Computed values

crystal & symmetry & case & observed & functional & calculated bandgap energy [eV] \\
\hline
Ti4Pt4PbSi3 & I-42m & on the lattice of Ti4Pt4GeSi3 & - & OFR2 & 1.0 \\
MnRhTiTe$_4$ & P1, #1 & - & - & HSE06 & 0.0 \\
CuMg$_4$O$_5$ & I4/m, #87 & - & - & r2SCAN+U+rVV10 & 1.1 \\
KYTiSnO6 & P21/c & - & - & HSE06 & 4.1 \\
NaSrSb & P6$_3$/mmc, #194 & uniaxially strained by -0.5% along [1$\bar{1}$00] & - & TPSSh & 0.3 \\
La4ThP5 & I4/m & - & - & r2SCAN+rVV10 & 0.0 \\
GaBNP & P3m1, #156 & -3.6% biaxial strain parallel to (0001) & - & GW (G0W0 from PBE) & 1.5 \\
vanadium(IV) oxide(B) & - & - & band gap 0.6 eV (give or take 0.1, in a phase that strain holds, at an unstated temperature, by infrared spectroscopy and ellipsometry, on a twinned crystal) & r2SCANh & 0.4 \\